[DFT-LDA] Cu3AsSe4 in P-43m (remark: without LO-TO splitting): ω_max(Γ) = 228 1/cm
[GGA-PBEsol] Na4BaP2 in R-3m (remark: doubtful): static ε_r = 22.9
[r²SCAN] HfZr in C2/m: wavelength of the dip in R(λ) = 700 nm, R at the reflectance dip = 57 %
[r2SCAN+rVV10] BaSrTi2O6(110) [perovskite (100)] grown on CaS(100): W_sep = 1.75 J/m^2, minimum distance across the interface d_min = 2.43 Å, interfacial dipole = 0.0696 eV
[r²SCAN] Sr3Pt3Sn in Cmcm, 119Sn nuclear gamma resonance (NGR) spectrum: isomeric shift of Sn referred to CaSnO3 or SnO2 = 1.79 mm/s, Sn quadrupole splitting = -0.20 mm/s, EFG V_zz (Sn) = 2.41 ×10²¹ V/m², electric field gradient asymmetry η at the tin nucleus = 0.06
[r2SCAN+rVV10 shifted to the HSE06 gap] C11H10BrN3O in P-1: E_onset (direct absorption, α = 1/μm) = 4.35 eV, computed energy difference ΔE (absorption onset minus band gap) = 0.01 eV, E_onset (direct absorption, α = 10/μm) = 4.36 eV, α_dir(589 nm) = 0.00 per μm, ideal solar cell efficiency for a 0.5 μm thick absorber with direct absorption only = 0.0 %
[r²SCAN] BaGe6N8 in Imm2: r.m.s. amplitude of vibration of nitrogen parallel to the a axis at 298 K = 0.080 Å, u_rms(N) along b at 298 K = 0.084 Å, 298 K rms displacement ⟨u_c²⟩^(1/2) of nitrogen atoms = 0.076 Å
[HSE06 + SOC] interface of HgxZn1−xS (x = 0.25) with CdS on a (001) GaAs substrate: E_c(CdS) - E_c(Hg0.25Zn0.75S) = -0.337 eV, E_v(Hg0.25Zn0.75S) - E_v(CdS) = 0.232 eV, computed band gap of Hg0.25Zn0.75S = 2.147 eV, computed band gap of CdS = 2.043 eV
[HSE] BaMgS2 in P4/nmm: computed minimum direct energy gap = 3.45 eV, computed energy gap including spin-orbit interaction = 2.96 eV
[r2SCAN+rVV10] Pr4BiTe3 in I4/mmm: formation enthalpy = -1.60 eV per atom
[r²SCAN] tetragonal barium molybdate(VI): root-mean-square displacement of Ba along one axis at 0 K = 0.038 Å, root-mean-square displacement of Mo along one axis at 0 K = 0.038 Å, root-mean-square displacement of O along one axis at 0 K = 0.066 Å
[r2SCAN with HSE06 band edges] AgCuCdSiSe4 in I-4, substitutional magnesium impurity at the copper site (Mg_Cu), under the most favorable growth conditions for the defect: defect formation energy ΔH_D,q (q = +1, E_F = E_V) = -0.22 eV, defect formation energy ΔH_D,q (q = 0, E_F = E_V) = 1.14 eV
[r2SCAN+rVV10] RbZnRuBr6 in P312: electron band mass = 5.30 m_0
[MS-PBEl] wurtzite zinc monosulfide, under uniaxial strain of +2.4% in the [11-20] direction: volume per atom = 20.3 Å³ per atom [measured: unstrained ZnS (P63mc): volume = 19.81 Å³/atom (diffraction)]
[r2SCAN+rVV10] BaAg2SnTe4 in I-42m: D_calc = 6.10 g/cc, energy relative to competing phases = 47 meV per atom, crystal binding energy relative to isolated atoms = 3.37 eV per atom, DOS at the Fermi level = 0.02 per eV per atom
[r2SCAN shifted to the HSE06 gap] Li2CaZrSe4 in P2/m: n(0) = 2.67, electronic part of the relative permittivity (ε_el) = 7.12, refractive index n (λ = 589 nm) = 2.96, Δn(λ → ∞) = 0.220, birefringence (λ = 589 nm) = 0.363, E_onset (direct absorption, α = 1/μm) = 1.50 eV
[HSE] fluorite-type calcium difluoride, interstitial silicon diffusion, net charge +4 (remark: 8 of the search's elastic bands or relaxations gave no result, which could hide a lower path; r2SCAN's barrier changed by -0.53 eV from the smaller supercell to the larger, so it may not be converged in the cell's size; Not every hop of the path was converged in the final supercell; The lowest form's or the saddle's largest moves, in the smaller cell and then in HSE06, add up to over 0.8 Å, so HSE06's value is less sure): migration barrier for 3D percolation = 1.78 eV
[r²SCAN] Mn3CoGa4 in P4/mmm, fixed Mn3CoAl4 cell (remark: doubtful): mean distance to the closest neighbouring atom = 2.558 Å, mean radius of the first coordination shell around the gallium site = 2.655 Å
[r²SCAN] La2MnIr3Sb4 in P-4m2, 193Ir nuclear gamma resonance (NGR) spectrum: average Mössbauer isomer shift (IS) referenced to iridium metal = -0.42 mm/s
[r²SCAN] rubidium calcium fluorocarbonate (RbCa(CO3)F) in P-62m: largest linear electro-optic coefficient = 2.12 pm/V, maximum n³r = 8.14 pm/V, largest n³r divided by the dielectric constant along the field = 0.98 pm/V
[PBEsol + SOC] WNiP2 in P6_3/mmc: intrinsic resistivity at 300 K = 24.0 μΩ cm
[r²SCAN] Cr2CoIr in P4/mmm: Curie–Weiss θ = -2320 K
[r²SCAN] Mg4NiRh in P4/mmm: volume-normalised absorption cross-section of a small spherical particle in water over 400–700 nm = 18 μm²/μm³, volume-normalised absorption cross-section of a small spherical particle in water over 700–1350 nm = 6.1 μm²/μm³
[HSE] TlMnPuS3 in P2_1/m: computed VBM–CBM gap = 2.13 eV